We ran PBEsol+D3 on ferroelectric NNaO2 (at 2.5 GPa) and found that its atomic volume is 11.9 Å³/atom. Experiment gives NNaO2 (Imm2) at ambient pressure a volume of 13.00 Å³/atom (30 K, diffraction).
We ran r2SCAN+rVV10 on monoclinic C11H15ClN4 (P21) and found that its atomic volume is 9.5 Å³/atom.
When Cs3Nb2BiO9 (P-3m1) is calculated with vdW-DF3-opt1, the atomic volume is 14.5 Å³/atom.
We ran r2SCAN+rVV10 on monoclinic AlCl4Hg2In (Cm) and found that its atomic volume is 29.2 Å³/atom.
We ran DFT-r2SCAN on monoclinic Ag2Ga2GeO6 (C2/m) and found that its atomic volume is 12.6 Å³/atom.
We ran DFT-r2SCAN on tetragonal FePt4 (I4/m) and found that its atomic volume is 14.8 Å³/atom.
We ran PBEsol+D3 on MgZn2SSe2 (I-4m2) and found that its atomic volume is 22.4 Å³/atom.
We ran DFT-PBEsol on tetragonal BeTe (P42/mnm) and found that its atomic volume is 23.2 Å³/atom.
We ran DFT-PBEsol on cubic Ba2IrNiO6 (Fm-3m) and found that its atomic volume is 12.6 Å³/atom.
When TlSrBr3 (P21/m) is calculated with r2SCAN+rVV10, the atomic volume is 36.3 Å³/atom.
When hexagonal Al3CuZr2 (P6/mmm) is calculated with DFT-r2SCAN, the atomic volume is 17.4 Å³/atom.
When trigonal F6Hg3S2Sn (P-3m1) is calculated with DFT-r2SCAN, the atomic volume is 18.6 Å³/atom.
When BiCd2SbI4 (R3m) is calculated with r2SCAN+rVV10, the atomic volume is 36.4 Å³/atom.
When orthorhombic Ag2RaSe4Si (I222) is calculated with DFT-PBEsol, the atomic volume is 26.2 Å³/atom.
When cotunnite-type H2Sr (Pnma) is calculated with r2SCAN+D3, the atomic volume is 14.6 Å³/atom. Experiment gives it a volume of 14.93 Å³/atom (293 K, diffraction).
We ran DFT-r2SCAN on Sc4PdPtCu2 (R-3m) and found that its atomic volume is 17.4 Å³/atom.